SrIBr (C2/m) by r²SCAN with spin–orbit coupling => spin splitting of the valence band 0.00 meV, valence-band spin-splitting coefficient α 0.00 eV Å, CB spin splitting 0.00 meV, linear spin-splitting coefficient of the conduction band 0.00 eV Å
Ca$_{5}$Ge$_{3}$O$_{11}$ (P$\bar{1}$) by DFT-HSE06 => calculated smallest valence-to-conduction band separation at the same k-point 5.19 eV
Mo$_{15}$WZr$_{8}$O$_{64}$ (Cm) by DFT-HSE06 => calculated E$_{gap}$ 4.50 eV
Cu2HfSe3 (C2/m), interstitial Se, in the growth that favours it most by r²SCAN with HSE06 band edges (remark: further charges may be stable) => formation energy in the 0 charge state with the Fermi level at the valence band maximum 2.14 eV, formation energy in the -1 charge state with the Fermi level at the valence band maximum 3.72 eV
Bi$_{4}$ZnLa$_{2}$ (P$\bar{4}$m2) by anisotropic Eliashberg theory in PBEsol => T$_{c}$ obtained by solving the anisotropic Eliashberg equations 0.0 K
Sc$_{8}$Ge$_{3}$PSe$_{4}$ (R$\bar{3}$m) by DFT-r2SCAN => bare conduction-electron plasma energy E$_{p}$ 2.93 eV, minimum unscreened plasma energy over polarizations 2.82 eV, energy of the lowest plasmon mode 17.60 eV, fraction of incident sunlight absorbed by an opaque specimen 59 %, T$_{vis}$ of a 10 nm film 36 %, width of the hyperbolic region 0.00 eV
InCoZrMg (F$\bar{4}$3m) by SevenNet-0 (machine-learned potential) => lowest q = 0 optical phonon frequency ν$_{opt}$ (minus sign if imaginary) 88.06 1/cm
MnPbAgBr$_{6}$ (P312) by r²SCAN+U+rVV10 => magnitude of m$_{s}$(Ag) with SOC 0.13 μB, magnitude of m$_{s}$(Mn) with SOC 4.52 μB, total spin magnetic moment with spin-orbit coupling 4.42 μB per formula unit
MgAg$_{2}$P$_{2}$S$_{6}$ (C2/c) by DFT-r2SCAN => second-order elastic constant C$_{11}$ 108 GPa, second-order elastic constant C$_{12}$ 44.6 GPa, second-order elastic constant C$_{13}$ 8.9 GPa, second-order elastic constant C$_{22}$ 111 GPa, second-order elastic constant C$_{23}$ 8.0 GPa, second-order elastic constant C$_{33}$ 24.3 GPa
GaNaO$_{2}$ (I$\bar{4}$2d) by DFT-r2SCAN => average volume per atom 12.9 Å³/atom; vs observed: GaNaO2 (Pna21): volume 13.12 Å³/atom (diffraction)
Zn$_{2}$Ca (Fd$\bar{3}$m) by r²SCAN+SOC => near-Fermi-level density of states (DOS, window half-width ≈ 0.2 eV) 0.474 states/eV per atom
MoTiV$_{2}$Si$_{4}$ (Pmm2) by TPSS => average volume per atom 13.8 Å³/atom
CaNi2RuO6 (R3) by r²SCAN+U => second-order elastic constant C$_{11}$ 253 GPa, second-order elastic constant C$_{12}$ 134 GPa, second-order elastic constant C$_{13}$ 103 GPa, second-order elastic constant C$_{33}$ 205 GPa, second-order elastic constant C$_{44}$ 63.6 GPa, second-order elastic constant C$_{14}$ 7.4 GPa
CdMgSe$_{2}$ (R3m), substitutional F on the Se site, position 3a, x/a = 0, y/b = 0, z/c = 0.37 by r²SCAN+rVV10 with HSE06 band edges => number of singly occupied orbitals in the +1 charge state 0.00, number of singly occupied orbitals in the 0 charge state 1, number of singly occupied orbitals in the -1 charge state 0.00
La$_{4}$ON$_{3}$ (Cmmm) by DFT-r2SCAN (remark: metallic, and in good metals electrons carry most of the heat) => B/G ratio 1.88, longitudinal sound velocity 5.69 km/s, transverse sound velocity 3.17 km/s, Debye sound velocity v$_{D}$ 3.53 km/s, Θ$_{D}$ 400 K, κ$_{min}$ 0.97 W/mK
Sn$_{3}$MgCu$_{2}$S$_{8}$ (R$\bar{3}$m), calculated at 300 K by DFT-r2SCAN => κ$_{L}$ along a in a single 100 nm grain 1.2 W/mK, lattice thermal conductivity along the b axis within a single 100 nm grain 1.2 W/mK, intragrain lattice thermal conductivity along c for a grain size of 100 nm 0.98 W/mK
CuHfY (Cmcm) by DFT-r2SCAN (remark: metallic, and in good metals electrons carry most of the heat) => B/G ratio 1.91, longitudinal sound velocity 4.07 km/s, transverse sound velocity 2.26 km/s, Debye sound velocity v$_{D}$ 2.52 km/s, Θ$_{D}$ 270 K, κ$_{min}$ 0.62 W/mK
V$_{2}$Ta$_{2}$CN (P$\bar{3}$m1) by DFT-r2SCAN => near-Fermi-level density of states (DOS, window half-width ≈ 0.2 eV) 0.470 states/eV per atom, direction-averaged ω$_{p}$ 4.153 eV, in-plane Drude plasma frequency 4.113 eV, Drude plasma frequency for light polarized along c 4.232 eV, orientation-averaged ρλ product 13.18 10⁻¹⁶ Ω m², resistivity–mean free path product in the basal plane 12.61 10⁻¹⁶ Ω m²
Al2Se3 (Cc), Al vacancy, site 4a at 0 0.08 0, in the growth that favours it most by r²SCAN+rVV10 with HSE06 band edges (remark: further charges may be stable) => formation energy in the 0 charge state with the Fermi level at the valence band maximum 2.07 eV, formation energy in the -1 charge state with the Fermi level at the valence band maximum 2.47 eV, formation energy in the -2 charge state with the Fermi level at the valence band maximum 4.28 eV, formation energy in the -3 charge state with the Fermi level at the valence band maximum 6.52 eV
GaInRh$_{2}$Sc$_{4}$ (R$\bar{3}$m) by DFT-r2SCAN => zz component of the Rh electric-field-gradient tensor in its principal axis system -0.01 ×10²¹ V/m², zz component of the In electric-field-gradient tensor in its principal axis system -1.04 ×10²¹ V/m², EFG asymmetry (In) 0.00, magnitude of e²qQ/h at the In site 19.4 MHz, frequency of the uppermost In NQR line 3.23 MHz, zz component of the Ga electric-field-gradient tensor in its principal axis system 0.48 ×10²¹ V/m²
Rh6CuGa5 (Cmmm) by DFT-r2SCAN => calculated E$_{gap}$ 0.00 eV
SnCl$_{2}$ (C2/m), (100) plane strained biaxially by +1.2% by r²SCAN+rVV10 => lowest q = 0 optical phonon frequency ν$_{opt}$ (minus sign if imaginary) -48.43 1/cm
TiNbMnCo (P4mm) by r²SCAN with spin–orbit coupling => local orbital moment on Mn for spin quantisation along the a axis 0.002 μB, local orbital moment on Co for spin quantisation along the a axis 0.045 μB
LaVO$_{2}$(IO$_{3}$)$_{4}$·H$_{2}$O (P2$_{1}$) by DFT-HSE06 => calculated smallest valence-to-conduction band separation at the same k-point 4.33 eV, calculated band-gap energy (incl. SOC) 4.29 eV, calculated smallest same-k valence-to-conduction gap with SOC 4.32 eV
SnPTe3 (Pc) by r²SCAN+rVV10 shifted to the HSE06 gap => calculated absorption onset energy minus bandgap 0.12 eV, direct absorption onset at α = 10 μm⁻¹ 1.61 eV, coefficient of direct absorption for 589 nm light 29 per μm, photovoltaic efficiency limit of a 0.5 μm film from direct optical transitions 28.5 %
AlWMn$_{2}$ (Fm$\bar{3}$m) by DFT-r2SCAN => total magnetic moment per atom 1.29 Bohr magnetons per atom
RhO$_{2}$ on top of ZnO (0001) by r²SCAN with HSE06 band edges (remark: this method failed its lab check) => n-type Schottky barrier 1.55 eV, p-type Schottky barrier 0.95 eV
MgHgSi2P4 (I-4) by r²SCAN with spin–orbit coupling => intrinsic electron or hole concentration at 900 K 2.4e+15 per cm³
Y2Co3IrP4 (P-4m2) by DFT-r2SCAN => ρλ along the worst axis 31.8 ×10⁻¹⁶ Ω m²
ZrHf$_{7}$O$_{16}$ (P$\bar{1}$), substitutional Tc on the Zr site by the study of a defect in HSE06 (with r²SCAN's lattice and size correction) => E$_{C}$ − E$_{D}$ (HSE06) 3.78 eV, defect acceptor charge transition level (CTL) relative to E$_{V}$ from the HSE06 hybrid functional 4.34 eV, min(E$_{T}$ − E$_{V}$, E$_{C}$ − E$_{T}$) for the deepest defect level in HSE06 1.85 eV
C$_{6}$H$_{3}$ClF$_{3}$NO (P2$_{1}$/c) by r²SCAN+rVV10 => energy offset between the first and second valence bands 0.00 eV
Zn$_{2}$AuAg$_{8}$ (C2/m) by DFT-r2SCAN => ρλ along the worst axis 11.5 ×10⁻¹⁶ Ω m²